Calculated properties

At the r²SCAN+rVV10 level, Li2MnSe2 in Ibam shows a density of 3.52 g/cm³, an energy above competing phases of 39 meV/atom and a cohesive energy of 3.61 eV/atom. At the r²SCAN+rVV10 level, Na2TiNiH6 in P4mm shows a least plasma energy over polarisations of 0.21 eV, a share of sunlight that a flat surface absorbs of 64 %, a plasmonic quality −ε1/ε2 at 1064 nm of 0.00, a reflectance at 1064 nm of 34 %, a transmittance of daylight through a film 10 nm thick of 51 % and a contrast of the reflectance between polarisations at 1064 nm of 4 points. At the DD-RSH-CAM with spin-orbit coupling level, TlAuBr4 in I4/mcm shows a computed band gap of 1.42 eV. According to DFT-r2SCAN, NaNiSn in Cmcm has a density of 5.27 g/cm³, a cohesive energy of 3.09 eV/atom and a states at Fermi level of 0.474 per eV per atom. At the r²SCAN+rVV10 level, Na2CuF4 in P21/c shows a density of 3.74 g/cm³, an energy above competing phases of -16 meV/atom and a cohesive energy of 3.96 eV/atom. At the DFT-r2SCAN level, potassium tetraperoxoniobate in I-42m shows a volume of 15.0 Å³/atom. At the DFT-r2SCAN level, Ca2AlGe2 in P4/mbm shows a volume of 22.3 Å³/atom. According to DFT-PBE, K3Cu8Se6 in C2/m has a density of 5.13 g/cm³, an energy above competing phases of 12 meV/atom, a cohesive energy of 3.20 eV/atom and a states at Fermi level of 0.34 per eV per atom. At the DFT-HSE06 level, α-yttrium fluorosulfide in P4/nmm shows a computed least direct gap of 2.23 eV. According to DFT-r2SCAN, TiPtAs in Pnma has a formation energy of -0.76 eV/atom. According to DFT-r2SCAN, ThCr2Si2-type SrCo2Si2 in I4/mmm (no spin) has a density of 5.26 g/cm³, a cohesive energy of 4.57 eV/atom and a states at Fermi level of 0.32 per eV per atom. At the DFT-HSE06 level, LuMg2SbO6 in R3 shows a computed band gap of 5.10 eV. According to DFT-PBEsol, 3R-silver indium oxide (+3.6% biaxial strain in the (0001) plane) has a lowest optical phonon at the zone centre (negative if imaginary) of 87.34 cm⁻¹, a mean lattice thermal conductivity at 300 K of 14.99 W/(m K), a lattice thermal conductivity across the c axis at 300 K of 12.40 W/(m K), a lattice thermal conductivity along the c axis at 300 K of 20.18 W/(m K) and a mean lattice thermal conductivity at 300 K with a single isotope of each element of 15.07 W/(m K). According to DFT-r2SCAN, matlockite-type SrBrF in P4/nmm has a volume of 21.9 Å³/atom. According to optB88-vdW, α-quartz silica in P3_221 (at 8 GPa) has a computed smallest direct gap of 6.539 eV. As measured, SiO2 (P42/mnm) at ambient pressure has an optical gap of 8.75 eV (single crystal, 290 K, optical absorption threshold). At the GW (G₀W₀@PBEsol) level, B1 barium sulfide (at 4 GPa) shows a computed band gap of 3.21 eV. Measurements on BaS (rock salt, Fm-3m) at ambient pressure find a band gap of 3.8 eV. At the DFT-r2SCAN level, La5Mg in R32 shows a density of 5.72 g/cm³ and a cohesive energy of 3.60 eV/atom. According to r²SCAN+U, Ca2TiTcO6 in P2_1/c has a computed band gap of 0.95 eV. At the anisotropic Eliashberg theory in r²SCAN level, LaCd3 in Fm-3m shows a superconducting temperature by anisotropic Eliashberg theory in r2SCAN of 0.2 K. At the PET-OMat-S+D3(BJ) (machine-learned potential) level, a 2D sheet of 4H-tin disulfide (1 layer) shows a cleavage energy of 0.31 J/m2. At the DFT-r2SCAN level, marcasite-type RuP2 in Pnnm shows a volume of 14.6 Å³/atom. In experiments on RuP2 (Pnnm), the volume is 14.42 Å³/atom (diffraction). According to r²SCAN+rVV10, CsBeVO4 in F-43m has a density of 3.74 g/cm³, an energy above competing phases of 8 meV/atom and a cohesive energy of 5.72 eV/atom. According to r²SCAN+rVV10, CuScS2 in P3m1 has a formation energy of -1.50 eV/atom. At the r²SCAN+U level, Ba2CrRuO6 in Fm-3m shows a largest atomic moment of 2.32 μB, a magnetisation of 0.00 T and a lead of parallel spins over the best other order of -236 meV per magnetic atom.